First-principles data

At the r2SCAN level, K2Ba3Ta2Re2O13 [Cmcm] shows a largest atomic magnetic moment of 1.30 μB, a J_s of 0.00 T and a FM stabilisation energy against the most favourable competing order of -158 meV per magnetic atom. At the r²SCAN+U level, FeSiO3 [C2/c] shows a largest atomic magnetic moment of 3.51 μB, a J_s of 0.00 T and a FM stabilisation energy against the most favourable competing order of -1 meV per magnetic atom. At the r²SCAN+rVV10 level, Ag2Cu2O2(SeO3) [P-1] shows a largest atomic magnetic moment of 0.58 μB, a J_s of 0.00 T and a FM stabilisation energy against the most favourable competing order of -57 meV per magnetic atom. According to HSE06, Lu6Hf2V5Re3B32 [Pm] (remark: the magnetic order is undecided) has a largest atomic magnetic moment of 0.99 μB and a J_s of 0.00 T. At the r2SCAN level, Heusler Co2MnGa shows a largest atomic magnetic moment of 2.95 μB, a J_s of 1.12 T, a magnitude of the spin polarization at the Fermi level of 20 % and a FM stabilisation energy against the most favourable competing order of 26 meV per magnetic atom. Experimentally, it has an ordered moment of 3 μB (L21, for Mn) and a saturation moment per atom of 1.012 μB (L21 full Heusler (Cu2MnAl type), magnetometry). According to r2SCAN, TiCN2 [R-3m] has a largest atomic magnetic moment of 0.99 μB, a J_s of 0.00 T, a magnitude of the spin polarization at the Fermi level of 0.00 % and a FM stabilisation energy against the most favourable competing order of -71 meV per magnetic atom. At the r2SCAN level, Zr4Co intermetallic [I4/mmm] shows a largest atomic magnetic moment of 1.54 μB, a J_s of 0.00 T, a magnitude of the spin polarization at the Fermi level of 0.00 % and a FM stabilisation energy against the most favourable competing order of -12 meV per magnetic atom. At the r2SCAN level, MnFeSn4 intermetallic [I422] shows a largest atomic magnetic moment of 3.43 μB, a J_s of 0.00 T, a magnitude of the spin polarization at the Fermi level of 0.00 % and a FM stabilisation energy against the most favourable competing order of -53 meV per magnetic atom. At the r2SCAN level, WNF [Pnma] (remark: the magnetic order is undecided) shows a largest atomic magnetic moment of 0.18 μB, a J_s of 0.15 T, a magnitude of the spin polarization at the Fermi level of 29 % and a FM stabilisation energy against the most favourable competing order of 1 meV per magnetic atom. At the r²SCAN+U level, the lutetium nickel oxide Lu2NiO4 [Pnma] (remark: the magnetic order is undecided) shows a largest atomic magnetic moment of 1.68 μB, a J_s of 0.00 T and a FM stabilisation energy against the most favourable competing order of 0.0 meV per magnetic atom. According to r2SCAN, Sr7LaTi2V6O24 [Amm2] has a largest atomic magnetic moment of 1.04 μB, a J_s of 0.18 T, a magnitude of the spin polarization at the Fermi level of 100 % and a FM stabilisation energy against the most favourable competing order of 5 meV per magnetic atom. According to r²SCAN+U, the barium copper fluoride BaCuF4 [I4/mcm] (remark: the magnetic order is undecided) has a largest atomic magnetic moment of 0.78 μB, a J_s of 0.00 T and a FM stabilisation energy against the most favourable competing order of 0.0 meV per magnetic atom. At the r²SCAN+U level, the lutetium nickel oxide LuNiO3 [P21/c] shows a largest atomic magnetic moment of 1.49 μB, a J_s of 0.23 T and a FM stabilisation energy against the most favourable competing order of 24 meV per magnetic atom. In the lab, it shows an ordered moment of 0.7 μB (monoclinic P21/n, for Ni, smaller-moment Ni site, charge-ordered). According to HSE06, calcite-type FeBO3 has a largest atomic magnetic moment of 4.10 μB, a J_s of 0.00 T and a FM stabilisation energy against the most favourable competing order of -101 meV per magnetic atom. Experimentally, FeBO3 (R-3c) has an ordered moment of 4.7 μB (for Fe, at 77 K) and a saturation magnetisation of 0.0115 T (300 K). According to r2SCAN, the zinc molybdenum oxide Zn3MoO5 [P3] has a largest atomic magnetic moment of 0.55 μB, a J_s of 0.00 T, a magnitude of the spin polarization at the Fermi level of 25 % and a FM stabilisation energy against the most favourable competing order of -37 meV per magnetic atom. According to r2SCAN, Sc3MgCo8 [R3m] has a largest atomic magnetic moment of 1.73 μB, a J_s of 0.71 T, a magnitude of the spin polarization at the Fermi level of 59 % and a FM stabilisation energy against the most favourable competing order of 68 meV per magnetic atom.